First-principles data

orthorhombic Mg(OH)<sub>2</sub> (magnesium hydroxide) (space group Fdd2)
functional: r2SCAN+rVV10
density: 2.66 g/cc
formation energy with respect to competing phases: 41 meV atom⁻¹
cohesive energy per atom: 4.30 eV/atom
experimental value: Mg(OH)2 (P-3m1): cohesive energy = 2005.9 kJ/mol, or 4.1579 eV per atom (298 K); Mg(OH)2 (brucite, P-3m1): density = 2360 kg/m³ (288 K)

rock-salt niobium carbide
functional: r2SCAN, fully quasi-harmonic
r2SCAN full-QHA average linear CTE at 300 K: 6.7 10⁻⁶/K
experimental value: linear thermal expansion coefficient = 6.65 10⁻⁶/K (face-centred cubic)

LiNbVO3 (space group P63mc)
functional: HSE06
calculated direct band gap: 1.27 eV

rhombohedral KH<sub>3</sub>F<sub>4</sub> (space group R-3c)
functional: r²SCAN
atomic volume: 11.5 Å³ per atom
experimental value: volume = 11.86 Å³/atom (diffraction)

orthorhombic TiTaSiGe (space group Pmmm), -1% axial strain in the [100] direction
functional: PET-OMAD-S (machine-learned potential)
strain-induced change in total energy: 0.568 meV atom⁻¹
uniaxial stress σ (positive in tension): -1.179 GPa

orthorhombic Ba<sub>4</sub>MnNbO<sub>8</sub> (space group Cmmm)
functional: r2SCAN+U
net magnetization: 0.00 μ_B/atom

tetragonal TiSiO<sub>4</sub> (titanium orthosilicate) (space group I-4)
functional: r²SCAN
atomic volume: 20.1 Å³ per atom

monoclinic CsLiCl<sub>2</sub> (space group C2/c)
functional: PBEsol
density: 3.02 g/cc

tetragonal Cs<sub>2</sub>AgMnCl<sub>6</sub> (space group P4<sub>2</sub>/mnm)
functional: PBE
formation energy per atom: -1.38 eV/atom

rhombohedral NbBe<sub>3</sub> (space group R-3m)
functional: PBE
rigidity modulus: 127.1 GPa
modulus of elasticity: 299 GPa

La3InAl2H18 (space group P-3)
functional: r2SCANh
atomic volume: 9.9 Å³ per atom

cubic CsRbPtCl<sub>6</sub> (space group F-43m), under 4.5 GPa
functional: LDA
calculated band gap: 1.18 eV

WS<sub>2</sub> grown in a hydrogen ambient (10^0 bar, 1100 °C, anion share 0.75) with P at a doping level of 10^20.62 cm⁻³
functional: VASP (PBEsol)
remark: hydrogen from H2 or its compound with the anion, whichever gives it the lower chemical potential
base-10 logarithm of the hole concentration per cm³: 20.52
log10 of the compensating charge concentration in cm⁻³: 19.59
log10 of the solubility limit in cm⁻³: 18.47
supersaturation (μ − μ<sub>sat</sub>): 1.02 eV

hexagonal YGa<sub>2</sub> (space group P6/mmm)
functional: LDA
density of states N(E) averaged over approximately E<sub>F</sub> ± 0.2 eV: 0.444 states/eV per atom
Fermi velocity averaged over the Fermi surface: 5.989 10⁵ m/s

rhombohedral B<sub>2</sub>AsSb (space group R3m), (11-20)-plane biaxial strain: +4.5%
functional: PBEsol
minimum optical phonon frequency ω<sub>min</sub> at the Γ point (imaginary modes negative): 111.2 1/cm
orientation-averaged phonon thermal conductivity at 300 K: 178.5 W/m·K
phonon thermal conductivity perpendicular to the c-axis at 300 K: 212.9 W/m·K
lattice thermal conductivity in the c direction at 300 K: 109.7 W/m·K
orientation-averaged phonon thermal conductivity at 300 K for isotopically pure material: 221.7 W/m·K

AuBa2N (space group #194)
functional: r2SCAN+rVV10
density: 7.31 g/cc
cohesive energy per atom: 3.96 eV/atom